Calculated properties

| formula | space group | case | functional | bulk modulus B [GPa] | experiment |
|---|---|---|---|---|---|
| VSi2 | Fddd | - | DFT (r2SCAN) | 184 | VSi2 (P6222): bulk modulus 167.2 GPa (single crystal, Hill average of measured single-crystal elastic constants) |
| ScAg2 | I4/mmm | - | DFT (PBEsol) | 105 | - |
| TaNbC2 | P4/mmm | - | DFT (PBEsol) | 333 | - |
| Lu2CoGa8 | P4/mmm | - | DFT (r2SCAN) | 90 | - |
| BaLi5 | P6/mmm | - | DFT (r2SCAN) | 12 | - |
| LiPdGa2 | Fm-3m | - | DFT (LDA) | 104 | - |
| MgZn2-type KAu2 | - | - | DFT (r2SCAN) | 62 | - |
| AuAg2Sn | P-6m2 | - | DFT (PBEsol) | 98 | - |
| HoAu3 | I4/mmm | - | DFT (PBE) | 106 | - |
| Na4MgZn3As4 | I-42m | - | PET-OMAD-S (machine-learned potential) | 37 | - |
| LiSrAs | P4/nmm | - | DFT (r2SCAN) | 43 | - |
| Heusler LiPd2Ge | - | - | DFT (PBEsol) | 143 | - |
| rock salt SnTe | Fm-3m | - | DFT (PBE) | 42 | bulk modulus 42 GPa (NaCl type, mean cation polyhedral modulus, equals crystal's by symmetry) |
| α-GeTe | - | - | PET-OMAD-S (machine-learned potential) | 40 | bulk modulus 49.9 GPa |
| CaB6 | Pm-3m | - | PET-OMAD-S (machine-learned potential) | 142 | bulk modulus 170 GPa (powder, synchrotron XRD in a diamond anvil cell at room temperature) |
| Zr2HfCN2 | P-3m1 | - | DFT (PBEsol) | 257 | - |
| NaBa2Ta3O10 | I-4m2 | - | r2SCAN+rVV10 | 102 | - |
| Nb4Si2CN | P-3m1 | - | DFT (PBEsol) | 223 | - |
| CuAu-ordered Ga2PAs | P-4m2 | - | PET-OMAD-S (machine-learned potential) | 71 | - |
| ScCo3BeB | P6/mmm | no spin | DFT (r2SCAN) | 188 | - |
| TiVC2 | P4/mmm | - | MACE-MPA-0 (machine-learned potential) | 314 | - |
| TiNb2N3 | P-6m2 | - | MACE-MPA-0 (machine-learned potential) | 347 | - |
| Na2LiSb | P63mc | - | DFT (PBEsol) | 20 | - |
| Sn3Ge2SiN8 | Pm | - | MACE-MPA-0+D3(BJ) (machine-learned potential) | 154 | - |